DFT results

derived from HSE06 and from r2SCAN's bands fitted to HSE06's (with spin-orbit coupling) run on stishovite (SiO₂) [P4₂/mnm], temperature: 300, bands: hse06, carriers: electrons, doping: 19 finished: calculated band gap including spin-orbit coupling = 7.66 eV; vs measured: optical gap 8.75 eV (single crystal, 290 K, optical absorption threshold)
r2SCAN+rVV10 run on In2S3 [I41/amd], (001) surface finished: surface energy per unit area = 0.37 J/m2
DFT-HSE06 run on C10H12Cl2CuN4O2 [P-1] finished: maximum absolute local magnetic moment on Cu (atomic-sphere integration) = 0.72 μB
mBEEF run on Ba3Lu4O9 [R32], +1% biaxial strain in the (0001) plane finished: calculated direct band gap = 3.944 eV; vs measured: unstrained Ba3Lu4O9 (R3): band gap 5.64 eV (powder, diffuse reflectance)
DFT-HSE06 run on amorphous Sc₀.₄O₀.₆, interstitial Ag atom (remark: this method missed its lab check; a learned potential made the glass) finished: standard deviation over sites of the vertical charge transition level above the VBM, charge +3 to +2 = 0.20 eV, standard deviation over sites of the vertical charge transition level above the VBM, charge +2 to +1 = 0.33 eV, standard deviation over sites of the vertical charge transition level above the VBM, charge +1 to +2 = 0.32 eV, standard deviation over sites of the vertical charge transition level above the VBM, charge 0 to +1 = 0.59 eV, standard deviation over sites of the vertical charge transition level above the VBM, charge 0 to -1 = 0.47 eV, standard deviation over sites of the vertical charge transition level above the VBM, charge -1 to 0 = 0.37 eV
r2SCAN+rVV10 shifted to the HSE06 gap run on C₁₂H₁₆OSe₂ [P1̄] finished: RI (long-wavelength limit) = 1.83, ion-clamped dielectric constant = 3.36, refractive index n (λ = 589 nm) = 1.88, long-wavelength birefringence = 0.225, birefringence (λ = 589 nm) = 0.257, Abbe's number = 25
DFT-r2SCAN run on Rh2CoSn [I4/mmm], (112) surface, ending in Rh2CoSn over Rh2CoSn finished: surface energy per unit area = 1.53 J/m2
r2SCAN + SOC run on Cu2CdGeTe2Se2 [C2], electrons (remark: The undoped crystal's own electrons and holes change the coefficient by 10 μV/K or more up to 10¹⁹ per cm³ at 600 K and up to 10¹⁹ at 900 K, and the second set's often at heavier doping and lower temperature too. Those values hang on the gap, and on giving electrons and holes the same relaxation time. r2SCAN usually makes a gap too narrow. HSE06 gives these bands a gap of 0.69 eV) finished: largest ratio of power factor to scattering time at 300 K with a thermopower of at least 100 μV/K in magnitude = 3.7 ×10¹⁰ W/(m K² s)
r2SCAN+U run on Ce₂Br₂Cl₃ [C2/m] finished: energy above the ground-state hull = 0.0 meV per atom, density = 4.75 g/cc
DFT-r2SCAN run on Ba2In3Ga5 [P-4m2] finished: ε_2^inter(0.5 eV) = 50, ε_2^inter(0.75 eV) = 42, ε_2^inter(1 eV) = 29, ε_2^inter(1.25 eV) = 26, ε_2^inter(1.5 eV) = 27, ε_2^inter(2 eV) = 24
r2SCAN+rVV10 with HSE06 band edges run on MnIr(112) (P4/mmm)/NiSi₃P₄(101) (I4̄2m) interface (remark: this method failed a lab check: a barrier's change between two metals on one substrate) finished: n-type SBH = 0.56 eV, p-type SBH = 0.35 eV
DFT-r2SCAN run on Sc₂BaSi₃O₁₀ [P2₁/m] finished: ΔE(VB1–VB2) = 0.00 eV
HISS run on rubidium potassium rhenium oxide (RbK₂ReO₄) [I4̄] finished: calculated direct band gap = 4.203 eV
r2SCAN+DMFT at 600 K with a fixed double counting run on V₂AsSe [P6̄m2], double counting: fixed, bands: r2scan, kelvin: 600 finished: share of the density of states projected onto magnetic ions at the poorer gap edge in dynamical mean-field theory (0 if there is no gap or a wide band sets it) = 0.00 %
DFT-r2SCAN run on barium uranium nitride (Ba₃U₄N₉) [R3̄m] finished: electronic density of states N(E_F) with SO coupling = 0.27 per eV per atom
RPBE run on intermetallic CoNi₉(010) surface [Cmcm] finished: H adsorption energy (RPBE) = -0.41 eV, adsorption energy of OH calculated with the RPBE functional = -0.02 eV, RPBE-calculated ΔE_ads(H) − ΔE_ads(OH) = -0.39 eV